Calculated properties

Within MACE-MPA-0 (machine-learned potential), orthorhombic Cu2ZnSiS2Se2 (Fmm2) is found to have an E_form of -0.47 eV/atom. MgSnO3 (R3c) was studied in r²SCAN, where its E_form equals -2.32 eV/atom. rhombohedral LaPaC2 (R-3m) was studied in r²SCAN, where its E_form equals -0.35 eV/atom. Within r²SCAN+rVV10, hexagonal CsTi3Bi5 (P6/mmm) is found to have an E_form of -0.39 eV/atom. Within r²SCAN, monoclinic Mg3SeS2 (Cc) is found to have an E_form of -1.58 eV/atom. Within r²SCAN, Li2TiCrS4 (P2/m) is found to have an E_form of -1.45 eV/atom. Within r²SCAN, rhombohedral NaAg2Be2F7 (R32) is found to have an E_form of -2.61 eV/atom. Within r²SCAN+rVV10, monoclinic KEuAsSe3 (P2_1/c) is found to have an E_form of -1.25 eV/atom. Within r²SCAN, Sr9In3N2 (P-3m1) is found to have an E_form of -0.58 eV/atom. Within RPA, alpha-AlH3 (at the r²SCAN equilibrium geometry) is found to have an E_form of -0.09 eV/atom. In experiments on it, the formation enthalpy is -11.4 kJ/mol, or -0.0295 eV per atom (by calorimetry). cubic NiGa4 (Im-3m) was studied in r²SCAN, where its E_form equals -0.11 eV/atom. Tl2Hg3Se4 (C2/c) was studied in vdW-DF-cx, where its E_form equals -0.23 eV/atom. Ca2NiI (P21/m) was studied in PET-OMat-S (machine-learned potential), where its E_form equals -0.72 eV/atom. Within r²SCAN+rVV10, orthorhombic Y5In2Te2 (Cmce) is found to have an E_form of -1.05 eV/atom. Within r²SCAN, monoclinic Sr8Cr3N8 (C2/m) is found to have an E_form of -0.91 eV/atom. Within r²SCAN, Sc2MgHfP4 (P2/m) is found to have an E_form of -1.36 eV/atom. Within HSE06, orthorhombic HfTaNbWSi2 (Amm2) (remark: doubtful: it includes the strain energy of another functional's geometry) is found to have an E_form of -0.55 eV/atom. AlGa2Ge (P4/mmm) was studied in MS-B86bl, where its E_form equals 0.06 eV/atom. Within r²SCAN+U, Na2CoU2(C2O4)6·4H2O (P-1) is found to have an E_form of -1.58 eV/atom. orthorhombic Rb2AgCuBr5 (Cmc2_1) was studied in r²SCAN+U+rVV10, where its E_form equals -1.10 eV/atom. Within r²SCAN+rVV10, triclinic C12H7F4I2NO (P-1) is found to have an E_form of -0.26 eV/atom. Within PBEsol, rhombohedral ZrNb5N6 (R32) is found to have an E_form of -1.36 eV/atom. monoclinic Ag2PbSiS2Se2 (C2) was studied in WC (remark: doubtful: it includes the strain energy of another functional's geometry), where its E_form equals -0.37 eV/atom. tetragonal Sc3Ni2Zn (P4/mmm) was studied in PET-OMat-S (machine-learned potential), where its E_form equals -0.46 eV/atom.